Calculated properties

cubic Hf$_2$IrTc (space group Fm$\bar{3}$m, No. 225) was studied in r2SCAN, harmonic, at constant volume, where its harmonic heat capacity at 298 K by r2SCAN equals 95.2 J/(mol K).
Within harmonic phonons (r2SCAN+U, with PBEsol+U's Born charges), orthorhombic CrF$_4$Li (space group Cmmm, No. 65) is found to have a ratio of the lowest phonon gap's upper edge to its lower (1 if there is no gap) by r2SCAN+U of 1, a zero-point energy by r2SCAN+U of 61.5 meV per atom, a vibrational entropy at 298 K by r2SCAN+U of 116.4 J/(mol K) and a harmonic heat capacity at 298 K by r2SCAN+U of 118.8 J/(mol K).
Within PET-OMAD-S (machine-learned potential), CsCl-type HgLi (space group Pm$\bar{3}$m, No. 221) is found to have a mean linear thermal expansion coefficient at 300 K of 38.96 10⁻⁶/K, a mean Grüneisen parameter at 300 K of 2.007, a heat capacity at constant pressure at 300 K of 48.86 J/(mol K) and an entropy at 298.15 K of 78.78 J/(mol K).
zinc blende SZn (space group F$\bar{4}$3m, No. 216) was studied in PET-OMAD-S (machine-learned potential), where its mean linear thermal expansion coefficient at 300 K equals 6.282 10⁻⁶/K, its mean Grüneisen parameter at 300 K equals 0.735, its heat capacity at constant pressure at 300 K equals 45.22 J/(mol K) and its entropy at 298.15 K equals 58.82 J/(mol K). In experiments on SZn (F-43m), the linear thermal expansion coefficient is 6.8 10⁻⁶/K (sphalerite), the Grüneisen parameter is -0.14 (zincblende, low-temperature limit, from thermal expansion), the heat capacity is 46 J/(mol K) (sphalerite) and the standard entropy is 57.7 J/(mol K) (sphalerite, 298.15 K).
Within PET-OMAD-S (machine-learned potential), L21 Cu$_2$InTi is found to have a lowest optical phonon at the zone centre (negative if imaginary) of 135.5 cm⁻¹, a mean linear thermal expansion coefficient at 300 K of 15.07 10⁻⁶/K, a mean Grüneisen parameter at 300 K of 2.095, a heat capacity at constant pressure at 300 K of 97.72 J/(mol K) and an entropy at 298.15 K of 143.24 J/(mol K).
4H diamond (C) (space group P6$_3$/mmc, No. 194) was studied in GGA-PBEsol, where its lowest optical phonon at the zone centre (negative if imaginary) equals 388.2 cm⁻¹, its mean linear thermal expansion coefficient at 300 K equals 1.025 10⁻⁶/K, its thermal expansion coefficient across the c axis at 300 K equals 0.985 10⁻⁶/K, its thermal expansion coefficient along the c axis at 300 K equals 1.105 10⁻⁶/K, its mean Grüneisen parameter at 300 K equals 0.745 and its heat capacity at constant pressure at 300 K equals 6.323 J/(mol K). Measurements on C (diamond, Fd-3m) find a Grüneisen parameter of 1.1 (derived from expansion, compressibility and heat capacity). Measurements on C (graphite, P63/mmc) find a linear thermal expansion coefficient of 1 10⁻⁶/K (single crystal, in the basal plane, average coefficient) and a linear thermal expansion coefficient of 26 10⁻⁶/K (along c, 273 to 373 K). Measurements on C (phase not stated) find a linear thermal expansion coefficient of 1 10⁻⁶/K and a heat capacity of 2.066 cal/(mol K) (298 K, carbon and graphite materials, independent of graphitisation).
Within GGA-PBEsol, NbRh3 (space group Pm-3m) is found to have a lowest optical phonon at the zone centre (negative if imaginary) of 156.7 cm⁻¹, a mean linear thermal expansion coefficient at 300 K of 7.340 10⁻⁶/K, a mean Grüneisen parameter at 300 K of 2.245, a heat capacity at constant pressure at 300 K of 96.68 J/(mol K) and an entropy at 298.15 K of 121.84 J/(mol K).
Within r2SCAN+rVV10, harmonic, at constant volume, RhPdAs (space group P4/nmm) is found to have a harmonic heat capacity at 298 K by r2SCAN of 70.5 J/(mol K).
Within GGA-PBEsol, α-alane (AlH$_3$) is found to have a lowest optical phonon at the zone centre (negative if imaginary) of 287.2 cm⁻¹, a mean linear thermal expansion coefficient at 300 K of 8.544 10⁻⁶/K, a thermal expansion coefficient across the c axis at 300 K of 10.94 10⁻⁶/K, a thermal expansion coefficient along the c axis at 300 K of 3.752 10⁻⁶/K, a mean Grüneisen parameter at 300 K of 0.452 and a heat capacity at constant pressure at 300 K of 40.04 J/(mol K). As measured, it has a heat capacity of 40.2 J/(mol K) (single crystal, 298 K).
Within GGA-PBEsol, alpha-Li$_2$O (at 2.5 GPa) is found to have a lowest optical phonon at the zone centre (negative if imaginary) of 474.2 cm⁻¹, a mean linear thermal expansion coefficient at 300 K of 16.75 10⁻⁶/K, a mean Grüneisen parameter at 300 K of 1.311, a heat capacity at constant pressure at 300 K of 51.99 J/(mol K) and an entropy at 298.15 K of 34.53 J/(mol K). In experiments on Li2O (Fm-3m) at ambient pressure, the linear thermal expansion coefficient is 33.6 10⁻⁶/K (300 to 1280 K, mean linear coefficient), the heat capacity is 54.1 J/(mol K) (298 K) and the standard entropy is 37.93 J/(mol K) (298 K).
ruarsite (AsRuS) (space group P2$_1$/c, No. 14) was studied in PET-OMAD-S (machine-learned potential), where its lowest optical phonon at the zone centre (negative if imaginary) equals 133.6 cm⁻¹, its mean linear thermal expansion coefficient at 300 K equals 6.344 10⁻⁶/K, its mean Grüneisen parameter at 300 K equals 1.304, its heat capacity at constant pressure at 300 K equals 66.00 J/(mol K) and its entropy at 298.15 K equals 69.81 J/(mol K).
Within GGA-PBEsol, orthorhombic BaCl$_2$ (space group Pnma, No. 62) is found to have a lowest optical phonon at the zone centre (negative if imaginary) of 33.00 cm⁻¹, a mean linear thermal expansion coefficient at 300 K of 26.71 10⁻⁶/K, a mean Grüneisen parameter at 300 K of 1.882, a heat capacity at constant pressure at 300 K of 75.69 J/(mol K) and an entropy at 298.15 K of 124.80 J/(mol K). Experimentally, BaCl2 (Pnma) has a heat capacity of 75.1 J/(mol K) (298.15 K) and a standard entropy of 123.7 J/(mol K) (298.15 K, evaluated compilation).